Calculated properties

TiPoO4 (Pc) / r2SCANh / calculated E_g: 3.9 eV
KCu3ZnAs2 (P2/m) / r²SCAN / formation energy per atom: -0.2 eV/atom
HfZrO4 (Pc), Ga_Hf defect, modeled as an ordered alloy / r²SCAN (remark: the host may rearrange around Ga_Hf(+1)) / donor level (+1/0) above E_v: -0.11 eV
ε-TaN (P-62m) / r²SCAN / net magnetic moment μ: 0.0 Bohr magnetons per atom
HoTaO4 (P2/c), (010)-oriented surface / r²SCAN (remark: 4f levels left out) / surface ionization potential: 7.9 eV
Y2(CN2)3 (C2/m), La_Y defect, chemical potentials set by the host's decomposition products / r2SCAN with HSE06 band edges / charge-state 0 formation energy (E_F at the VB maximum): 0.19 eV
Ag5Au3S4 (P1) / r²SCAN / E_hull: 28 meV atom⁻¹ / cohesive energy: 3.15 eV/atom / density ρ: 8.30 g/cm^3 / formation enthalpy with spin-orbit coupling: -0.106 eV/atom
NaGeTaO5 (C2/c) / r²SCAN / volume per atom: 13 Å^3/atom [experiment: volume 12.88 Å³/atom (295 K, diffraction)]
Na2LiBr3 (C2/m) / r2SCAN+rVV10 / density of states effective mass for electrons: 0.34 m_0 / effective density of states in the conduction band at 300 K: 4.9e+18 cm⁻³ / CB1–CB2 separation: 1.36 eV / hole mass: 2.2 m_0 / density of states effective mass of holes: 6.3 m_0 / valence-band effective DOS at 300 K: 4e+20 cm⁻³
TaCoNiRh (Pmmm) / r²SCAN (remark: metallic, and in good metals electrons carry most of the heat) / Pugh's ratio B/G: 1.87 / speed of longitudinal sound waves: 5.77 km s⁻¹ / transverse acoustic velocity: 3.22 km s⁻¹ / average sound velocity: 3.59 km s⁻¹ / θ_D: 456 K / minimum lattice contribution to the thermal conductivity: 1.2 W m⁻¹ K⁻¹
Al4Se3Po2 (C2/m) / r²SCAN / average DOS within approximately ±0.2 eV of the Fermi level: 0.262 states/eV per atom
BaSrYBiO6 (F-43m) / r2SCAN shifted to the HSE06 gap / absorption threshold for vertical transitions at α = 10 μm⁻¹: 4.85 eV / optical absorption coefficient for vertical transitions at a wavelength of 589 nm: 0.00 per μm / limiting efficiency of a 0.5-micrometre-thick solar cell based on the direct absorption spectrum: 0.0 %
Sr2GdRuO6 (P21/c) / r²SCAN / C44: 65.5 GPa / C55: 56.3 GPa / C66: 89.5 GPa / C15: -3.6 GPa / C25: 4.3 GPa / C35: -3.7 GPa
Sc12NbC7 (R-3) / r²SCAN / C11: 211 GPa / C12: 54.0 GPa / C13: 48.8 GPa / C33: 229 GPa / C44: 75.4 GPa / C14: -3.1 GPa
Sr6N2Te3 (R-3c), temperature: 600 K / r2SCAN+rVV10 / frequency at which the normalised accumulated lattice thermal conductivity for 100 nm crystallites reaches 50%: 43 cm^-1 / frequency at which the normalised accumulated lattice thermal conductivity for 100 nm crystallites reaches 90%: 149 cm^-1
C6H7NO3 (P21/m), pressurized to 3 GPa / HSE06+BSE / exciton binding energy (lowest direct state): 1.899 eV
6H-Ba4Ta2O9 (P63/m) / HSE / lattice parameter a: 6.093 Å / cell parameter along the c axis: 16.51 Å / density ρ: 6.604 g/cm^3 / average distance from each atom to its closest neighbor: 2.148 Å / smallest first-neighbour distance of tantalum: 1.891 Å / maximum first-shell bond length around tantalum: 1.891 Å [experiment: a = 6.189, c = 16.128 Å (diffraction)]
Hf3NiZn2Al3 (P-62m) / r²SCAN / DOS at the Fermi level: 0.31 per eV per atom
Pd2CuZn2Al (P212121) / r²SCAN / density ρ: 8.78 g/cm^3 / signed distance to the hull of all other phases (positive above): 46 meV atom⁻¹ / cohesive energy: 3.60 eV/atom / D(E_F): 0.25 per eV per atom
CrAl3 (I4/mmm), +1% uniaxial deformation along [001] / SOGGA11 (remark: not the ground state) / average DOS within approximately ±0.2 eV of the Fermi level: 0.580 states/eV per atom / spin polarisation in the vicinity of the Fermi level: 26.62 % / largest on-site spin moment: 1.831 Bohr magnetons
cinnabar-type HgO, Pb_Hg defect, 1/12 substitution / HSE / calculated widest gap in the density of states around E_F: 1.852 eV / calculated energy separation between the highest filled and lowest empty states: 1.852 eV [experiment: undoped HgO (montroydite, Pnma): band gap 1.9 eV]
L12 LiAl3 / r²SCAN / volume per atom: 16 Å^3/atom
AgAl3As2Te2 (P-4m2), Mg_Al defect, 2f position, fractional coordinates 0.5, 0.5, 0.28, optimal growth conditions for forming this defect / r2SCAN+rVV10 with HSE06 band edges (remark: further charges may be stable) / charge-state -1 formation energy (E_F at the VB maximum): 0.96 eV
Al2S3 (Imm2) / r²SCAN / density ρ: 2.275 g/cm^3 / average distance from each atom to its closest neighbor: 2.224 Å / lattice parameter a: 3.670 Å / lattice parameter b: 11.14 Å / cell parameter along the c axis: 5.360 Å / first-shell ⟨d⟩ at the S site: 2.267 Å [experiment: Al2S3 (phase not stated): density 2.33 g/cm³ (single crystal, X-ray density, X-ray diffraction)]